Formula, Space group, System, Functional, Remark, Result, observed
FeNbO2F4, Pc, -, r²SCAN+U+rVV10, -, D_calc 4.04 g/cc; E_hull (compound itself excluded from the hull) 20 meV per atom, -
Cs8Sb2Se, Immm, -, r²SCAN+rVV10 shifted to the HSE06 gap, -, na(589 nm) 2.96; b-axis refractive index at 589 nm 2.88; refractive index nc at 589 nm 3.88, -
intermetallic Sc4IrAu2Zn, R-3m, -, DFT (r2SCAN), -, average QTAIM charge of Sc 1.61 e; average QTAIM charge of Ir -2.15 e; average QTAIM charge of Au -1.77 e; average QTAIM charge of Zn -0.74 e, -
ClLa2O4Sm, P4/mmm, -, PBEsol+U, -, largest local spin magnetic moment μ_spin 4.922 μB, -
intermetallic Hf2Ta3Ir, P63/mmc, -, DFT (r2SCAN), -, magnitude of the Ta quadrupole coupling constant 664 MHz; highest-frequency Ta NQR line 127 MHz, -
CdCN2, R-3m, "Mg on Cd's site, in equilibrium with the phases into which the crystal would decompose", r²SCAN with HSE06 band edges, further charges may be stable, formation energy with the Fermi level at midgap 0.00 eV, -
strontium indium nitride (Sr3InN), Pm-3m, -, r²SCAN+rVV10, -, unscreened Drude ħω_p 2.03 eV; energy of the lowest plasmon mode 6.70 eV; percentage of solar radiation absorbed by an opaque slab 66 %; luminous transmittance of a 10 nm thick film 60 %; mean imaginary part of the interband dielectric function from 800 to 2500 nm 11, -
intermetallic V2MoPd, P4/nmm, -, r²SCAN-L, -, DOS near EF (about ±0.2 eV) 0.755 states/eV per atom, -
C8H8Cl4N4Zn, Cmcm, -, r²SCAN+rVV10, -, hole effective mass along the b axis 1.8 m₀; effective hole mass parallel to a 2.3 m₀; mh* along c 8.3 m₀, -
intermetallic V4Cr3Al, P4/mmm, -, DFT (r2SCAN), -, "resistivity × MFP, worst axis 12.4 ×10⁻¹⁶ Ω m²; spin polarization P of the electric current -40 %", -
scandium niobium oxide (ScNbO4), C2/c, -, DFT (r2SCAN), -, calculated electronic band gap 3.8 eV, "ScNbO4 (P2/c): optical gap 4.8 eV (from a fit with excitons, not a Tauc plot, at room temperature, by diffuse reflectance, on a powder)"
intermetallic Au3Zn7, C2/m, -, DFT (r2SCAN), -, E_f -0.1 eV atom⁻¹, -
Cl6MnSbTl, P312, -, r²SCAN+U+rVV10, -, basal-plane hole effective mass 2.7 m₀; mh* along c 2.0 m₀, -
SbPS4, P-1, "As on S's site, site 2i at 0.2 0.87 0.75", r²SCAN+rVV10 with HSE06 band edges, -, no. of unpaired electrons for defect charge +1 0.00; no. of unpaired electrons for defect charge 0 1; no. of unpaired electrons for defect charge -1 0.00, -
amorphous O0.6667Zr0.3333, -, electrons trapped by the film itself, hybrid DFT (HSE06), this method failed its lab check; a learned potential made the glass, site-to-site spread (1σ) of the (0/-1) transition level above the valence band maximum 0.12 eV; site-to-site spread (1σ) of the (-1/-2) transition level above the valence band maximum 0.10 eV; site-to-site spread (1σ) of the (0/-2) transition level above the valence band maximum 0.09 eV, -
C8H8CuN10O4, P21/c, -, r²SCAN+rVV10, -, effective DOS Nv (T = 300 K) 1.5e+21 per cm³; ΔE to next VB (same spin) 0.00 eV; energy offset to the valence-band maximum of the other spin channel 0.01 eV, -
Ca3In2Sb4, Pnnm, -, r²SCAN+rVV10, -, average electron effective mass 0.30 m₀, -
intermetallic Y3IrPd2Al3, P-62m, -, DFT (r2SCAN), -, Y 4d projected DOS at the Fermi level (states/eV per Y atom) 0.68; Ir 5d projected DOS at the Fermi level (states/eV per Ir atom) 0.34; Pd 4d projected DOS at the Fermi level (states/eV per Pd atom) 0.12; Al 3p projected DOS at the Fermi level (states/eV per Al atom) 0.47, -
Mg2O4Si, I-42d, -, DFT (PBEsol), -, average volume per atom 11 Å^3/atom, "Mg2O4Si (Pnma): volume 10.37 Å³/atom (295 K, diffraction)"
(010) GeLa2MgO6 surface, Cc, -, DFT (r2SCAN), -, surface ionisation energy 6.2 eV, -
GdCrF6, R-3, -, r²SCAN+U, -, magnitude of the Cr quadrupole coupling constant 0.648 MHz; highest-frequency Cr NQR line 0.324 MHz; principal component of the electric field gradient at the fluorine site 8.82 ×10²¹ V/m²; ηQ(F) 0.12, -
ordered ScIn0.5Al2.5, Amm2, -, DFT (r2SCAN), -, unscreened Drude ħω_p 4.82 eV; lowest principal unscreened plasma frequency 4.60 eV; energy of the lowest plasmon mode 14.51 eV; LSPR quality factor −ε′/ε″ (λ = 633 nm) 0.08; percentage of solar radiation absorbed by an opaque slab 38 %; luminous transmittance of a 10 nm thick film 16 %, -
lanthanum palladium copper antimonide (LaPdCuSb2), P4/nmm, -, DFT (r2SCAN), -, Fermi-level density of states 0.48 per eV per atom, -
(001) intermetallic V5MoFe2 surface, I4/mmm, terminated by VMoFe2 over 4 V, DFT (r2SCAN), -, E_vac − EF 3.4 eV, -
CSi2, P2/m, -, DFT (r2SCAN), -, average volume per atom 13 Å^3/atom, -
barium hafnium oxide (Ba2Hf7O16), R-3, -, DFT (r2SCAN), -, lattice vibrational free energy at 50 K 62 meV per atom; lattice vibrational free energy at 100 K 61 meV per atom; lattice vibrational free energy at 200 K 51 meV per atom; lattice vibrational free energy at 298 K 33 meV per atom; lattice vibrational free energy at 600 K -59 meV per atom; lattice vibrational free energy at 1000 K -236 meV per atom, -
CaCuTeF, P4/nmm, holes, HSE06+SOC, -, peak thermoelectric power factor per relaxation time at 300 K 13 ×10¹⁰ W/(m K² s); peak thermoelectric power factor per relaxation time at 600 K 35 ×10¹⁰ W/(m K² s); peak thermoelectric power factor per relaxation time at 900 K 57 ×10¹⁰ W/(m K² s), -
Sb3Sc4Se, Pm-3m, -, DFT (PBEsol), -, E_f -1.2 eV atom⁻¹, -
CaNi4O8, R-3m, "(01-12) surface, ending in 2 O over CaNi2, from the bulk band edges", hybrid DFT (HSE06), -, surface ionisation energy 6.0 eV, -
Rb2KCaCl5, Immm, -, r²SCAN+rVV10, -, n(Rb 4p) per atom summed over filled states 6.0; centre of gravity of the occupied Rb 4p states with respect to the top of the valence band -8.66 eV; n(K 3p) per atom summed over filled states 6.0; centre of gravity of the occupied K 3p states with respect to the top of the valence band -12.24 eV; n(Cl 3p) per atom summed over filled states 5.8; centre of gravity of the occupied Cl 3p states with respect to the top of the valence band -0.99 eV, -
copper titanium oxide (Cu2Ti2O5), P2, -, DFT (r2SCAN), -, calculated Eg (direct) 0.73 eV, -
palladium gallium sulfide (Pd8Ga2S), C2/m, -, DFT (r2SCAN), -, Im ε_inter at ħω = 3 eV 13; Im ε_inter at ħω = 5 eV 5.9, -